First-principles data

Experiment gives Gd3SbO3 (C2/m) a volume of 19.30 Å³/atom (293 K, diffraction).
Task: estimate the DFT-r2SCAN result for Gd3SbO3 (C2/m, #12).
Answer: cell volume per atom 19.3 Å³ per atom

Q: What does DFT-r2SCAN give for YTiZrIr2 (I-4m2, #119)?
A: The cell volume per atom is 20.7 Å³ per atom.

Task: estimate the r²SCAN+rVV10 result for Y2O (P63mc, #186).
Answer: cell volume per atom 20.4 Å³ per atom

Task: estimate the DFT-r2SCAN result for Hf2FeCoRh2Al2 (P-4m2, #115).
Answer: cell volume per atom 14.5 Å³ per atom

Measurements on Sc2O3 (Ia-3) find a volume of 11.92 Å³/atom (diffraction).
Task: estimate the r²SCAN0 result for bixbyite scandia.
Answer: cell volume per atom 11.8 Å³ per atom

Q: What does SevenNet-l3i5 (machine-learned potential) give for SrAl2SnO6 (P4/mmm, #123)?
A: The cell volume per atom is 10.7 Å³ per atom.

Task: estimate the DFT-r2SCAN result for CrCoAlB2 (Amm2).
Answer: cell volume per atom 9.3 Å³ per atom

Q: What does PET-OMat-S (machine-learned potential) give for La2CoGa8 (P4/mmm, #123) (-2% strain applied along the [100] axis)?
A: The cell volume per atom is 20.0 Å³ per atom.

Task: estimate the PET-MAD-S 1.6 (machine-learned potential) result for MgHgZn2Te4 (Amm2, #38).
Answer: cell volume per atom 31.4 Å³ per atom

Task: estimate the DFT-PBEsol result for Ga5Al2P4Sb3 (R3m, #160) ((10-10) in-plane biaxial strain of -1.2%).
Answer: cell volume per atom 23.4 Å³ per atom

Task: estimate the DFT-HSE06 result for Mo4Al (I4/m, #87).
Answer: cell volume per atom 15.2 Å³ per atom

Q: What does DFT-r2SCAN give for TaRh2Ir (P4/mmm, #123)?
A: The cell volume per atom is 14.6 Å³ per atom.